N12-SX run on In2Si2P3Br3, 2D form, on the lattice of Al2Si2P3Br3 finished: computed smallest direct gap = 2.229 eV
HSE run on trigonal Sc6RhTe2 (P31m, trigonal), neutral Rh on the Sc site (14-fold site), 27-atom cell finished: electronic density of states near the Fermi level (within about 0.4 eV) = 0.625 states/eV per atom
r2SCAN+U+rVV10 run on monoclinic CsYCo2Br8 (C2/m, monoclinic) finished: E above hull = 78 meV per atom, mass density = 3.96 g/cm^3
DSH run on HgBi2F8 (C2/m) finished: computed band gap Eg = 6.7 eV
r2SCAN+D3(BJ) run on Ge3S4Se2 (P3m1) finished: formation enthalpy = -0.3 eV/atom
r2SCAN+rVV10 run on NaTe3 (P-3c1) finished: mh (∥ ab) = 0.86 m_0, hole effective mass along [001] = 0.63 m_0
r²SCAN run on orthorhombic Cu2SnS3 (Imm2, orthorhombic), at 3 GPa finished: V/N = 19 A^3/atom [lab value: Cu2SnS3 (Cc) at ambient pressure: volume = 20.06 Å³/atom (293 K, diffraction)]
r2SCAN with HSE06 band edges run on half-Heusler TiPtGe, substitutional As on the Ge site, in the growth that favours it most (remark: further charges may be stable) finished: E_form (EF at midgap) = 0.13 eV